First-principles data

Ta2Se [P4/nmm] / PBEsol+SOC / resistivity at 300 K: 140.0 μΩ cm
Na2P2S6 [P21/m], conduction electrons / r2SCAN+SOC / Seebeck coefficient at 900 K (doping 1e+18 per cm³): -746 μV/K / Seebeck coefficient at 900 K (doping 1e+19 per cm³): -548 μV/K / Seebeck coefficient at 900 K (doping 1e+20 per cm³): -349 μV/K / Seebeck coefficient at 900 K (doping 1e+21 per cm³): -151 μV/K
Sr2Cu3ZnGe4 [P-4m2] / r2SCAN / mean Bader charge (Sr): 1.37 e / mean Bader charge (Cu): -0.25 e / mean Bader charge (Zn): 0.11 e / mean Bader charge (Ge): -0.52 e
SrV2O6 (001) (Pnma)/Li2CN2 (101) (I4/mmm) interface / r2SCAN+rVV10 / work of separation: 0.64 J/m² / shortest distance across: 1.97 Å / interface dipole: 0.33 eV
ordered GaP0.4As0.4Sb0.2 [R3m], at 1.5 GPa / PBEsol / lowest optical phonon at the zone centre (negative if imaginary): 37.05 cm⁻¹
PbDyBi3Si3O13 [P63], pH: 7 / a Pourbaix diagram (r2SCAN, with tabulated energies of ions and oxides) / driving force to decompose in water at pH 7 and 1.23 V: 0.03 eV per atom / share of its atoms other than O and H that dissolve or leave as gas at pH 7 and 1.23 V: 22 % / volume of the solids with oxygen that it turns into at pH 7 and 1.23 V, over its own: 0.9
Cu2CdSnSe3S [Cm], interstitial H / HSE06 / transition level above valence band (+1/0): 0.74 eV / transition level below conduction band (+1/0): 0.00 eV
Ba2LuBO2N2 [P4/mmm], (100) surface plane / r2SCAN / surface energy: 0.91 J/m2